Calculated properties

* MnMoO<sub>4</sub> in Cmcm, orthorhombic: hybrid DFT (HSE06) calculated band-gap energy 3.82 eV
* La2ZrO5 in Pnma: DFT (r2SCAN) V/N 13.4 Å3/atom
* VCo<sub>2</sub>Pt<sub>3</sub> in Cmmm, orthorhombic: DFT (r2SCAN) average Bader charge of V 1.31 e, average Bader charge of Co 0.49 e, average Bader charge of Pt -0.76 e
* LiYb2OsO6 in P21/c: hybrid DFT (HSE06) calculated direct band gap 2.61 eV
* UO2F2 in R-3m: r2SCAN+rVV10 E<sub>form</sub> -3.47 eV atom⁻¹ [experimental value: formation enthalpy -1653.5 kJ/mol (single crystal, 298.15 K, solution calorimetry)]
* CaY<sub>2</sub>AlO in P4/mmm, tetragonal: AM05 E<sub>form</sub> -1.40 eV atom⁻¹
* Cu<sub>2</sub>MgSiTeSe<sub>3</sub> in Cm, monoclinic, aluminum substituting for magnesium (Al<sub>Mg</sub>): DD-RSH-CAM (+1/0) charge transition level above the VBM 1.87 eV, (+1/0) charge transition level below the CBM 0.40 eV
* Ag<sub>2</sub>HgSnTeSe<sub>3</sub> in P1, triclinic: HSE06+D3 magnetic moment per atom 0.00 μB/atom
* ZnNiGe2O6 in P21/c: r2SCAN+U conduction-band effective mass 0.33 m_e
* MoP in P-6m2, +3.6% shear strain between [11-20] and [0001]: v2-sregTM calculated band-gap energy 0.00 eV [experimental value: unstrained MoP (P-6m2): band gap 0 eV (a metal, no gap)]
* MgAgAu<sub>2</sub>Zn<sub>2</sub> in P-3m1, trigonal: DFT (r2SCAN) modulus of rigidity 35.9 GPa, modulus of elasticity in tension 96.5 GPa, Poisson's ratio σ 0.34, ρ 11.1 g/cc, bulk modulus 101 GPa, elastic anisotropy index Aᵁ 0.30
* Sr2ZnO3 in Immm: DFT (r2SCAN) magnitude of the Zn quadrupole coupling constant 60.9 MHz, highest NQR transition frequency for Zn 18.3 MHz